Calculated properties

crystal & symmetry & system & experiment & functional & remark & result \\
\hline
Cu & - & pressurized to 4.5 GPa & Cu (Fm-3m) at ambient pressure: longitudinal speed of sound = 5.01 km/s (approximate), transverse speed of sound = 2.25 km/s (torsion wave in bar), Debye temperature = 343 K (calorimetric, low temperature) & PET-OMAD-S (machine-learned potential) & - & vL (polycrystal) 5.117 km s⁻¹; isotropic aggregate VS 2.456 km s⁻¹; θD from the mean sound velocity 369.6 K \\
PrPtP & P-6m2 & - & - & r2SCAN & - & formation energy per atom -1.49 eV/atom \\
hcp Ti & - & (0001) plane strained biaxially by -0.8% & unstrained Ti (P63/mmc): plasma energy = 2.52 eV (Drude fit by eye to infrared optical constants) & AM05 & - & DOS within ~0.2 eV of EF 1.077 states/eV per atom; mean carrier speed at the Fermi energy 2.728 10⁵ m/s; direction-averaged ωp 3.901 eV; free-carrier plasma energy in the ab plane 3.826 eV; Drude plasma energy ħω_p along the c axis 4.049 eV; orientation-averaged ρλ product 11.39 10⁻¹⁶ Ω m² \\
hcp Mg & P63/mmc & - & volume = 23.24 Å³/atom (diffraction) & PET-MAD-S 1.6 (machine-learned potential) & - & cell volume per atom 22.8 A^3/atom \\
molybdenum tantalum niobium carbide MoTaNbC₃ & I4mm, #107 & - & - & MACE-MPA-0 (machine-learned potential) & without LO-TO splitting & highest phonon wavenumber at q = 0 (without LO–TO splitting) 600 cm-1 \\
cesium zinc chloride Cs₂ZnCl₄ & Pnma, #62 & - & - & HSE06 & - & theoretical band gap Eg 6.11 eV \\
thallium gold chloride TlAuCl₄ & I4₁/a, #88 & - & - & r2SCAN, of the electrons alone, at long wavelengths & - & birefringence Δn 0.505; n 2.155 \\
niobium chloride NbCl₄ & C2/m, #12 & - & formation enthalpy = -694.5 kJ/mol (298 K) & r2SCAN+D4 & - & formation energy per atom -1.61 eV/atom \\
spinel Cr₂CoO₄ & Fd3̄m, #227 & transition: Curie & Curie-Weiss temperature = -650 K (spinel) & r2SCAN+rVV10 fit to orders & - & paramagnetic Curie temperature θp by total-energy mapping of magnetic orders -497 K \\
HfTi2N3 & P-3m1 & F substituting for N (next to 6 Ti), 1 in 12 & - & PBEsol & - & DOS within ~0.4 eV of EF 0.409 states/eV per atom \\
Hf4CN2S2 & R-3m & - & - & r2SCAN & - & mass density 10.33 g/cc; energy relative to the most stable decomposition products 34 meV per atom; crystal binding energy relative to isolated atoms 7.13 eV/atom; D(EF) 0.06 per eV per atom \\
MgAl2H8 & P-3m1 & sheet, 2 layers & - & LDA & - & cleavage energy 0.47 J m⁻² \\